Mo6Mn4CoPd (space group I4/mmm, No. 139) was studied in r2SCAN meta-GGA (remark: doubtful: a missing or small moment may come from starting with too little spin, or none), where its lowest Γ-point phonon frequency excluding acoustic modes (imaginary reported as negative) equals 91.84 1/cm.

Within r2SCAN meta-GGA, BaMg2In2 (space group P4/mmm, No. 123) is found to have a colour parameter L* of 82, a colour parameter a* of 5, a b* (CIELAB color) of 12 and a CIELAB chroma of 13.

Within r2SCAN meta-GGA, Hf2V3Ga4 (space group P2_1/c, No. 14) is found to have a DOS at EF of 0.30 per eV per atom.

Within mBJ, ScO2 (space group C2/m) (+3% uniaxial strain along [100], other dimensions held) is found to have a calculated bandgap of 4.71 eV.

Mn17S18 (space group R-3m, No. 166) was studied in r2SCAN meta-GGA, where its formation energy equals -1.05 eV/atom.

Within r2SCAN with spin–orbit coupling, electrons in ZnIn2Se4 (zinc indium selenide) (space group I-4, No. 82) is found to have a Seebeck coefficient at 300 K and a carrier concentration of 1e+18 cm⁻³ of -252 uV/K, a Seebeck coefficient at 300 K and a carrier concentration of 1e+19 cm⁻³ of -94 uV/K and a Seebeck coefficient at 300 K and a carrier concentration of 1e+20 cm⁻³ of -26 uV/K.

Mg(BF4)2 (magnesium tetrafluoroborate) (space group C2/m, No. 12) was studied in r2SCAN+rVV10, where its principal component of the electric field gradient at the magnesium site equals 0.47 ×10²¹ V/m², its EFG asymmetry parameter η at the Mg site equals 0.64, its magnitude of the Mg quadrupole coupling constant equals 2.26 MHz, its highest Mg NQR frequency equals 0.635 MHz, its principal component of the electric field gradient at the boron site equals -0.79 ×10²¹ V/m² and its EFG asymmetry parameter η at the B site equals 0.05.

Within r2SCAN with spin–orbit coupling, holes in Y3ScO6 (space group Cmc21) is found to have a Seebeck coefficient at 300 K and a carrier concentration of 1e+18 cm⁻³ of 680 uV/K, a Seebeck coefficient at 300 K and a carrier concentration of 1e+19 cm⁻³ of 482 uV/K, a Seebeck coefficient at 300 K and a carrier concentration of 1e+20 cm⁻³ of 283 uV/K and a Seebeck coefficient at 300 K and a carrier concentration of 1e+21 cm⁻³ of 85 uV/K.

Sc4Sb3P (space group Cmmm, No. 65) was studied in r2SCAN meta-GGA, where its principal component of the electric field gradient at the phosphorus site equals 0.28 ×10²¹ V/m² and its EFG asymmetry parameter η at the P site equals 0.60.

Ti5CuSb2 (space group I4/mcm, No. 140) was studied in r2SCAN meta-GGA, where its thermal expansion coefficient along the a axis at 300 K equals 11.3 ppm/K, its linear thermal expansion coefficient αb at 300 K equals 11.3 ppm/K and its linear thermal expansion coefficient along the c axis at 300 K equals 12.3 ppm/K.

Y2TiIr4Si3 (space group P-4m2, No. 115) was studied in r2SCAN meta-GGA, where its principal component of the electric field gradient at the yttrium site equals 4.02 ×10²¹ V/m², its EFG asymmetry parameter η at the Y site equals 0.03, its principal component of the electric field gradient at the titanium site equals 1.71 ×10²¹ V/m², its EFG asymmetry parameter η at the Ti site equals 0.00, its magnitude of the Ti quadrupole coupling constant equals 10.2 MHz and its highest Ti NQR frequency equals 2.19 MHz.

Cs2NbAtBr5 (space group Fmm2, No. 42) was studied in HSE06 hybrid DFT, where its calculated Eg^dir equals 1.37 eV.

Within HSE06 hybrid DFT, NaIn2NpBr6 (space group R3, No. 146) is found to have a calculated Eg^dir of 3.61 eV.

Within HSE06 hybrid DFT, a Cl substitutional on O in calcium-ferrite-type CaCo2O4 (Wyckoff 4c, x = 0.3, y = 0.25, z = 0.85) (remark: further charges may be stable) is found to have an ε(0/+1) − Ev of 2.45 eV and an Ec − ε(0/+1) of 1.10 eV.

Within HSEsol, Ti substituting for Sc in LiSc2RuO6 (space group P21/c) (1 in 8) (remark: not the ground state) is found to have a calculated occupied-unoccupied gap of 1.101 eV, a net magnetic moment of the simulation cell (spin only) of 11 μB and a largest atomic spin magnetic moment of 1.779 μB.

a crystalline W3TaN4 gate electrode on amorphous Al2O3, with 7 O/nm² at the interface was studied in r2SCAN meta-GGA (remark: a learned potential made the glass; this method failed its lab check), where its gate electrode EWF equals 5.437 eV.

Within HSE06 hybrid DFT, CaZn3Se4 (space group Pm) is found to have a calculated bandgap of 2.36 eV.

Within r2SCAN meta-GGA, the (213) surface of Hf2RuPdAs2 (space group I-42d) (remark: may be polar) is found to have a γ_surf of 1.85 J/m².

Cu2CdSnSe3Te (space group Ama2, No. 40) was studied in r2SCAN0 (remark: doubtful: it includes the strain energy of another functional's geometry), where its ΔE relative to the Cm configuration equals 6.040 meV/atom.

An Al substitutional on Ga complexed with a C substitutional on O in monoclinic gallium oxide was studied in HSE06 hybrid DFT, where its ε(-1/0) − Ev equals 3.76 eV, its Ec − ε(-1/0) equals 0.42 eV, its ε(-2/-1) − Ev equals 3.92 eV and its Ec − ε(-2/-1) equals 0.26 eV.

Within MACE-MPA-0 (machine-learned potential), BaSi2 (barium disilicide) (space group P6/mmm, No. 191) (uniaxial strain ∥ [11-20]: -0.5%) (remark: without LO-TO splitting) is found to have a top zone-centre optical mode of 309 1/cm. Experimentally, BaSi2 (orthorhombic, Pnma) has a highest zone-centre phonon of 486 cm⁻¹ (film, Raman microscopy).

Sr6NiAu2 (space group R-3, No. 148) was studied in r2SCAN meta-GGA, where its elastic stiffness C11 equals 28.2 GPa, its elastic stiffness C12 equals 10.1 GPa, its elastic stiffness C13 equals 11.9 GPa, its elastic stiffness C33 equals 30.8 GPa, its elastic stiffness C44 equals 9.4 GPa and its elastic stiffness C14 equals 1.8 GPa.

Bi2MgS4 (space group C2/m) was studied in r2SCAN with spin–orbit coupling, where its undoped Seebeck coefficient at 900 K equals -294 uV/K.

Within r2SCAN with spin–orbit coupling, electrons in Rb2Hg2PdCl8 (space group C2/m) is found to have a Seebeck coefficient at 900 K and a carrier concentration of 1e+18 cm⁻³ of -743 uV/K, a Seebeck coefficient at 900 K and a carrier concentration of 1e+19 cm⁻³ of -544 uV/K, a Seebeck coefficient at 900 K and a carrier concentration of 1e+20 cm⁻³ of -345 uV/K and a Seebeck coefficient at 900 K and a carrier concentration of 1e+21 cm⁻³ of -134 uV/K.